DFT results

According to r²SCAN, UMgPd6 [P4/mmm] has a volume per atom of 16.4 Å³/atom.
At the OFR2 level, LaN2 [#139] shows a volume per atom of 14.0 Å³/atom.
According to HSE06, In2Ta [#180] has a volume per atom of 20.8 Å³/atom.
When Mn2BaP2 (I4/mmm) is measured, the volume is 21.29 Å³/atom (diffraction). At the r²SCAN level, Mn2BaP2 [#139] shows a volume per atom of 21.3 Å³/atom.